Calculated properties

[r²SCAN+U] BaSr2Mn2Si4O14 [C2]: vibrational free energy F_vib at T = 50 K = 81 meV atom⁻¹, vibrational free energy F_vib at T = 100 K = 80 meV atom⁻¹, vibrational free energy F_vib at T = 200 K = 71 meV atom⁻¹, vibrational free energy F_vib at T = 298 K = 57 meV atom⁻¹, vibrational free energy F_vib at T = 600 K = -22 meV atom⁻¹, vibrational free energy F_vib at T = 1000 K = -179 meV atom⁻¹
[r²SCAN+rVV10 shifted to the HSE06 gap] orthorhombic KCdCl3 (potassium cadmium trichloride) [Pnma, no. 62]: n (E ∥ a, λ = 589 nm) = 1.78, b-axis refractive index at 589 nm = 1.80, refractive index along the c axis at 589 nm = 1.79 [experiment: refractive index = 1.7 (powder, at 589 nm, least principal value, grain immersion in white light)]
[r²SCAN] rhombohedral Co8Ga3Mn5 [R-3m, no. 166]: C11 = 341 GPa, C12 = 100 GPa, C13 = 77.6 GPa, C33 = 375 GPa, C44 = 91.7 GPa, C14 = 44.5 GPa
[HSE06+SOC] monoclinic O33Ta12W [C2, no. 5], hole carriers (remark: The holes are so heavy that they may hop rather than move in bands, which the calculation assumes): maximum PF/τ at 300 K = 3.1 ×10¹⁰ W/(m K² s), maximum PF/τ at 600 K = 4.6 ×10¹⁰ W/(m K² s), maximum PF/τ at 900 K = 5.2 ×10¹⁰ W/(m K² s)